Formula; Symmetry; System; Functional; Remark; Result; experimental value
A15 Nb3Au; -; Y-on-Nb substitution, 1 in 24; r²SCAN+SOC; doubtful: it includes the strain energy of another functional's geometry; ΔE_sub 0.36 eV; -
SrIr3Si2; Imma; -; r2SCAN meta-GGA; -; "intraband plasma frequency 4.31 eV; Fermi velocity vF (rms) 6.44 ×10⁵ m/s; resistivity–mean free path product (ρλ) 18.7 ×10⁻¹⁶ Ω m²; lowest Drude plasma frequency 2.36 eV; max. plasma freq. 6.60 eV; product of bulk resistivity and mean free path (ρ0λ) along the optimal axis 8.80 ×10⁻¹⁶ Ω m²"; -
β-NaFeO2-type ZnGeN2; -; antisite N on the Ge sublattice, in equilibrium with the phases into which the crystal would decompose; r²SCAN with HSE06 band edges; -; "formation energy at the VBM for charge state +1 6.13 eV; formation energy at the VBM for charge state 0 7.90 eV; formation energy at the VBM for charge state -1 10.44 eV"; -
Y8PdGe3Te4; R-3m; -; r²SCAN+rVV10; -; density of states at the Fermi energy including spin-orbit interaction 0.42 per eV per atom; -
B-type Sc2O3; C2/m; Zr on Sc's site, site 4i at 0.14 0 0.49, in the growth that favours it most; r²SCAN with HSE06 band edges; further charges may be stable; defect formation energy with EF halfway between the VBM and CBM -1.47 eV; -
KTlO2; P-3m1; -; DFT (PBEsol); -; "hole effective mass (harmonic mean over directions) 1.110 m0; Hill shear modulus 29.39 GPa; Young's modulus E in the Hill approximation 78.30 GPa; stiffness matrix element C11 143.1 GPa; stiffness matrix element C12 65.11 GPa"; -
Sr3Ti2VO9; C2/m; (100) facet, terminated by half a layer of O, with SrTi beneath, from the bulk band edges; HSE06 hybrid DFT; -; surface electron affinity 4.41 eV; -
InSeS; P2_1/c; at 600 K; r²SCAN+rVV10; -; "κL 1.1 W/(m·K); κL (isotopically pure) 1.1 W/(m·K); κ_lat (grain size 100 nm) 0.88 W/(m·K); lattice thermal diffusivity αL 0.69 mm²/s; CV 1.58 MJ/(m³ K); heat-capacity-weighted anharmonic linewidth (% of frequency) 6.1"; -
Y2Au3ZnAl4; P-4m2; -; r2SCAN meta-GGA; -; "absorptive part of the interband relative permittivity at 3 eV 11; absorptive part of the interband relative permittivity at 5 eV 7.2"; -
tetragonal Na3PS4; P-42_1c; (001) facet, terminated by 2 S, with Na beneath; r2SCAN meta-GGA; -; scalar surface stress ½ Tr f (positive if tensile) 0.8 N/m; -
Ni4PdPt; F-43m; -; r2SCAN meta-GGA; -; "Ni–Ni nearest-neighbor distance 2.34 Å; nearest-neighbour Ni–Pd distance 2.74 Å; nearest-neighbour Ni–Pt distance 2.74 Å"; -
Sc6PtTe2; P-62m; -; DFT-LDA; doubtful: it includes the strain energy of another functional's geometry; formation energy per atom -0.93 eV/atom; -
Rb3Sr(BO3)2; P-3m1; -; r2SCAN meta-GGA; -; "absorptive part of the interband relative permittivity at 0.5 eV 0.00; absorptive part of the interband relative permittivity at 0.75 eV 0.01; absorptive part of the interband relative permittivity at 1 eV 2.2; absorptive part of the interband relative permittivity at 1.25 eV 1.5; absorptive part of the interband relative permittivity at 1.5 eV 0.98; absorptive part of the interband relative permittivity at 2 eV 0.00"; -
C6H8Cl2N2Pd; P2/c; -1% biaxial strain in the (010) plane; r²SCAN+rVV10; -; atomic volume 10.9 Å³/atom; unstrained C6H8Cl2N2Pd (P2/c): volume = 11.60 Å³/atom (296 K, diffraction)
I-42d ZnGeP2(101) on I-42d CuGaSe2(101), fit 2; -; -; r²SCAN+rVV10; -; "ideal work of separation 1.31 J/m^2; smallest atom-to-atom distance between the two slabs 2.18 Å"; -
YRh4Sn3; R-3m; -; r2SCAN meta-GGA; -; "absorptive part of the interband relative permittivity at 0.5 eV 82; absorptive part of the interband relative permittivity at 0.75 eV 37; absorptive part of the interband relative permittivity at 1 eV 20; absorptive part of the interband relative permittivity at 1.25 eV 19; absorptive part of the interband relative permittivity at 1.5 eV 14; absorptive part of the interband relative permittivity at 2 eV 14"; -
In2Ga3P2Bi3; R3m; -; DFT (PBEsol); without LO-TO splitting; top zone-centre optical mode 323 cm-1; -
Tl2Cd3Br8; C2/m; -; r²SCAN+rVV10; -; formation energy per atom -0.99 eV/atom; -
ScTi2Co9; R-3m; -; r2SCAN meta-GGA; -; "EFG tensor eigenvalue Vzz for Sc 3.07 ×10²¹ V/m²; Sc-site field-gradient asymmetry parameter 0.01; magnitude of CQ(Sc) 16.3 MHz; highest nuclear quadrupole resonance frequency of scandium 3.50 MHz; EFG tensor eigenvalue Vzz for Ti 1.74 ×10²¹ V/m²; Ti-site field-gradient asymmetry parameter 0.12"; -
W3Mo; Pm-3n; (321) surface; r2SCAN meta-GGA; -; E_surf 3.64 J/m^2; -
NaMn5S8; P1; -; r2SCAN meta-GGA; -; "C45 0.7 GPa; C46 0.5 GPa; C56 1.9 GPa"; -
PdAuAgSn; I-4m2; -; DFT (PBEsol); -; "density of states within about 0.2 eV of the Fermi energy 0.374 states/eV per atom; Fermi-surface average of vF 9.202 10⁵ m/s; stiffness matrix element C11 172.5 GPa; stiffness matrix element C12 94.28 GPa; stiffness matrix element C13 135.9 GPa; stiffness matrix element C33 138.5 GPa"; -
Cu2ZnSnS4; Pmn2_1; -; r2SCAN meta-GGA; -; "dE_g/dT due to thermal expansion at 300 K -0.10 meV/K; ΔEg from zero-point lattice expansion -21 meV; ΔEg(300 K) from thermal expansion (incl. zero-point) -39 meV"; -
CsH; Cmcm; -; r²SCAN and r²SCAN+rVV10; -; "electronic contribution to the dielectric constant 3.24; ionic dielectric constant 6.07; refraction index 1.80; optical anisotropy Δn 0.010; normal-incidence reflectivity from ε∞ 0.082; high-frequency polarizability α∞ 5.76 Å³ per formula unit"; CsH (Fm-3m): refractive index = 1.28 (at 589 nm)